- RbSmGeSe4 (P2_12_12_1, no. 19): HSE06 hybrid DFT (remark: 4f levels left out) calculated lowest direct bandgap 2.54 eV; vs experiment: band gap = 2.2 eV
- BiTeF (R-3m): HSE06 hybrid DFT calculated lowest direct bandgap 1.60 eV
- SrB2O4 (Pbca, no. 61): HSE06 hybrid DFT calculated lowest direct bandgap 6.86 eV
- Fr2SrCdAt6 (P2_1/c, no. 14): HSE06 hybrid DFT calculated lowest direct bandgap 2.59 eV
- Cs2PtH6 (Fm-3m, no. 225): r2SCAN meta-GGA calculated lowest direct bandgap 4.25 eV, calculated band gap with SOC 4.12 eV
- Cu5O2(SeO3)2Cl2 (P21/c): HSE06 hybrid DFT calculated lowest direct bandgap 3.31 eV
- SiH2Se (Pnna): r2SCAN+rVV10 calculated lowest direct bandgap 3.30 eV
- Sr3Ag2I8 (C2/m): r2SCAN+rVV10 calculated lowest direct bandgap 3.17 eV, calculated band gap with SOC 2.88 eV
- CuZnCoF6 (C2/c, no. 15): HSE06 hybrid DFT calculated lowest direct bandgap 3.33 eV
- BeF2 (C2/c, no. 15): r2SCAN0 calculated lowest direct bandgap 11.79 eV, mass per unit volume 2.08 g/cc, signed distance to the hull of all other phases (positive above) 7 meV atom⁻¹; vs experiment: BeF2 (amorphous): density = 1.986 g/cm³ (298 K)
- Ba3SiO5 (I4/mcm): HSE06 hybrid DFT calculated lowest direct bandgap 5.04 eV
- In2GaF5 (P4/mmm): r2SCAN meta-GGA calculated lowest direct bandgap 3.41 eV